## C12H7Br3O (P-1, Z = 2, 293 K, diffraction)
Lab-measured results
volume of the unit cell: 638.1 Å³